Simulation summary

| compound | symmetry | case | method | calculated VBM–CBM gap [eV] | expt. |
|---|---|---|---|---|---|
| YbBiGeO5 | Pbca | - | HSE06 | 4.4 | - |
| Y2Ga2Te | R-3m | - | r2SCAN | 0.0 | - |
| tetragonal Ba3Ta4TcO15 | No. 127 | - | HSE06 | 2.5 | - |
| La2PdAgGe2 | P-6m2 | - | r2SCAN | 0.0 | - |
| Zr2N | I41/amd | - | HSE06 | 0.0 | - |
| BN | P-6m2 | at 3 GPa | LDA | 4.1 | BN (P-6m2) at ambient pressure: optical gap = 6.04 eV (deep-UV cryogenic micro-photoluminescence of the exciton) |
| Mg0.5Cu0.5WO4 | No. 13 | substitutionally disordered alloy | HSE06 | 3.2 | - |
| Zn3Ga6AlGe3N13 | P63 | - | HSE06 | 2.8 | - |
| trigonal CaPbCr2O8 | No. 164 | - | HSE06 | 3.6 | - |
| monoclinic SrY2Si2S8 | No. 9 | - | HSE06 | 3.8 | - |
| Sr4Mg2Sb3As | Cm | - | PBEsol | 0.9 | - |
| tetragonal BaAl2ZrO6 | No. 123 | - | DSH | 3.7 | - |
| La3Mn2Sb3O14 | R-3m | - | HSE06 | 2.5 | - |
| tetragonal K3RbMg4Bi4 | No. 107 | - | PBEsol0 | 1.5 | - |
| MgPd3Cu2 | - | film with its surfaces parallel to the (10-10) planes, ~7 Å slab cut parallel to the {211} planes of the cubic parent structure | HSE06 | 0.0 | - |
| Cu2InO4 | I41/a | - | r2SCAN+U+rVV10 | 0.6 | - |